Simulation summary

When GaMg$_2$O$_6$Pt (R3, #146) is calculated with DFT (r2SCAN), the average volume per atom is 10.2 Å³/atom.

When LiPtSb (P4$_2$/mmc, #131) is calculated with DFT (r2SCAN), the average volume per atom is 19.6 Å³/atom.

We ran DFT (r2SCAN) on Sr$_2$PtCmO$_6$ (P2$_1$/c, #14) and found that its average volume per atom is 14.1 Å³/atom.

We ran MS2 on NbAu (P4/nmm) and found that its average volume per atom is 17.4 Å³/atom.

When IrPd7 (Fm-3m) is calculated with DFT (r2SCAN), the average volume per atom is 14.8 Å³/atom.

We ran DFT (r2SCAN) on Al$_5$IrMg (P4/mmm, #123) and found that its average volume per atom is 16.9 Å³/atom.

When HfN$_4$NbZr$_2$ (Pmm2, #25) is calculated with PET-OMat-S (machine-learned potential), the average volume per atom is 11.7 Å³/atom.

We ran DFT (r2SCAN) on AgAuPd$_2$Sc$_4$ (R$\bar{3}$m, #166) and found that its average volume per atom is 18.7 Å³/atom.

When FeNiPt$_2$ (P4/mmm, #123) (+1% [100] uniaxial strain) is calculated with EAM (force field), the average volume per atom is 12.7 Å³/atom.

When Sb3SI4Cl3 (P3m1) is calculated with r2SCAN+rVV10, the average volume per atom is 35.5 Å³/atom.

We ran r2SCAN+rVV10 on Na2ZrI6 (R-3) and found that its average volume per atom is 37.6 Å³/atom.

We ran DFT (r2SCAN) on Na3Y(CO3)3 (Ama2) and found that its average volume per atom is 11.8 Å³/atom. In experiments on it, the volume is 11.75 Å³/atom (293 K, diffraction).